Computed values

According to r²SCAN+rVV10 with HSE06 band edges, Vac_O in Bi6WO12 (R-3) (Wyckoff position 18f (0.04, 0.2, 0.39), at the chemical potential limit most favorable to the defect) (remark: further charges may be stable) has a formation energy with the Fermi level at midgap of 0.51 eV.

According to r²SCAN+U, K2PuHfO6 (Fm-3m) has an average net Bader charge per K atom of 0.84 e, an average net Bader charge per Pu atom of 2.72 e, an average net Bader charge per Hf atom of 2.71 e and an average net Bader charge per O atom of -1.19 e.

According to HSE06 + spin-orbit coupling, holes in Cs2SiP2 (Ibam) has a Seebeck coefficient α for a doping density of 1e+18/cm³ at 900 K of 654 uV/K, a Seebeck coefficient α for a doping density of 1e+19/cm³ at 900 K of 456 uV/K, a Seebeck coefficient α for a doping density of 1e+20/cm³ at 900 K of 264 uV/K and a Seebeck coefficient α for a doping density of 1e+21/cm³ at 900 K of 93 uV/K.

According to r²SCAN + spin-orbit coupling, holes in thorium(IV) phosphide (Th3P4) (I-43d) (remark: The undoped crystal's own electrons and holes change the coefficient by 10 μV/K or more up to 10¹⁹ per cm³ at 600 K and up to 10²⁰ at 900 K, and the second set's often at heavier doping and lower temperature too. Those values, of which some even have their sign reversed, hang on the gap, and on giving electrons and holes the same relaxation time. r2SCAN usually makes a gap too narrow. HSE06 gives these bands a gap of 0.55 eV) has a Seebeck coefficient α for a doping density of 1e+18/cm³ at 600 K of 28 uV/K, a Seebeck coefficient α for a doping density of 1e+19/cm³ at 600 K of 453 uV/K, a Seebeck coefficient α for a doping density of 1e+20/cm³ at 600 K of 320 uV/K and a Seebeck coefficient α for a doping density of 1e+21/cm³ at 600 K of 147 uV/K.

At the r2SCAN level, VCoRhZn (P4mm) shows an absorption cross section per particle volume (C_abs/V) for a small sphere immersed in water, 400 to 700 nm of 8.5 μm²/μm³ and an absorption cross section per particle volume (C_abs/V) for a small sphere immersed in water, 700 to 1350 nm of 3.5 μm²/μm³.

At the r²SCAN+rVV10 level, BaAuSbSe3 (P21/m) (remark: has imaginary modes) shows a phonon ω_min (imaginary modes negative) of -46 cm-1, a frequency of the highest phonon mode of 193 cm-1 and a zone-center wavenumber ν_LO of the highest longitudinal mode of 193 cm-1.

At the r²SCAN with HSE06 band edges level, S_P in HgPbP14 (Pnma) (8d (0.14, 0.05, 0.14), at the defect's most favourable chemical potentials) (remark: further charges may be stable) shows a formation energy with the Fermi level at midgap of 0.73 eV.

According to r²SCAN+rVV10, Li_i[0] in ordered Sn0.5Ge0.25Si0.25 (P-6m2) (32-site supercell) has an electronic DOS in a window of about ±0.4 eV centered on the Fermi energy of 0.193 states/eV per atom.

According to r2SCAN, CuHg (P213) has an E_form of 0.21 eV per atom.

According to rev-vdW-DF2, 3R-TaS2 (R3m) has a lowest optical-branch frequency at the BZ center (negative for an imaginary mode) of 226.8 cm-1.

At the r2SCAN level, Sr2Rh3ZnGa4 (P-4m2) shows a plasma frequency of 4.51 eV, a √⟨v_F²⟩ of 5.50 ×10⁵ m/s, a product of electrical resistivity ρ and carrier mean free path λ of 13.7 ×10⁻¹⁶ Ω m², a lowest plasma frequency ω_p of 3.39 eV, a maximum plasma frequency of 4.98 eV and a ρ × λ (best axis) of 11.0 ×10⁻¹⁶ Ω m².

According to r2SCAN, KBe2B2O4(BO3) (Pmn21) has a hole mass along the a-axis of 9.8 m0.

According to HSE06 + spin-orbit coupling, Li2IrIn (F-43m) has an intrinsic S at 300 K of -4 uV/K, an intrinsic S at 600 K of -8 uV/K and an intrinsic S at 900 K of -12 uV/K.

According to PBEsol, potassium tetrafluoroaluminate (KAlF4) (P4/mbm) has a volume of 13.1 Å³/atom. Measurements on it find a volume of 13.06 Å³/atom (diffraction).

According to r²SCAN+U, VPO4·H2O (C2/c) has a per-atom electron population of the occupied V(3d) states of 3.1, a band center ε_3d − E_VBM of occupied V states of -2.08 eV, a per-atom electron population of the occupied H(1s) states of 0.4, a band center ε_1s − E_VBM of occupied H states of -8.94 eV, a per-atom electron population of the occupied P(3p) states of 1.0 and a band center ε_3p − E_VBM of occupied P states of -6.37 eV.

According to r²SCAN+rVV10, Ba3GaAs3 (Pnma) has a m_h* (∥ c) of 0.92 m0, a hole mass along the a-axis of 1.4 m0 and a hole eff. mass (b direction) of 4.3 m0.

According to HSE06 + spin-orbit coupling, holes in bismuth telluride (Bi2Te3) (R3m) has a peak τ-scaled power factor σS²/τ at 300 K under the constraint abs(S) ≥ 100 μV K⁻¹ of 10 ×10¹⁰ W/(m K² s).

At the HSE06 level, Mg on Cu's site in Cu2S (P43212) shows a transition level ε(+1/0) measured from the VBM of 1.72 eV and a transition level ε(+1/0) measured down from the CBM of 0.02 eV.

At the r²SCAN+D3(BJ)-ATM level, K2GaF5 (P4/mmm) shows a lowest optical-branch frequency at the BZ center (negative for an imaginary mode) of 81.61 cm-1, an average electronic part of the relative permittivity of 1.892, a directionally averaged long-wavelength refractive index of 1.375 and a refractive index difference n_e − n_o of 0.027.

According to r2SCAN, HfPdAuZn (F-43m) has a Hf 5d PDOS at E_F (states/eV/Hf atom) of 1.05, a Pd 4d PDOS at E_F (states/eV/Pd atom) of 0.25, an Au 5d PDOS at E_F (states/eV/Au atom) of 0.12 and a Zn 3d PDOS at E_F (states/eV/Zn atom) of 0.007.

At the r2SCAN level, RhPt2 (Immm) shows a mean-field transition temperature T_MF of 752 K and a T_CW of 643 K.

According to r²SCAN+rVV10, ordered SnTa0.5Nb0.5Te2 (P-6m2) has a density of states at the Fermi level with spin-orbit coupling of 0.42 per eV per atom.

According to r2SCAN, BaCu(SO4)2 (P-1) has a K/μ of 1.85, a longitudinal sound velocity of 4.77 km s⁻¹, a shear sound velocity of 2.67 km s⁻¹, an average elastic wave velocity v_m of 2.98 km s⁻¹, a Debye temp. of 379 K and a minimum lattice thermal conductivity of 1.0 W/(m·K).

According to PET-MAD-S 1.6+D3(BJ) (machine-learned potential), sulphur dioxide (SO2) (P212121) (+3% [001]/[010] shear strain) has a lowest optical-branch frequency at the BZ center (negative for an imaginary mode) of 54.31 cm-1.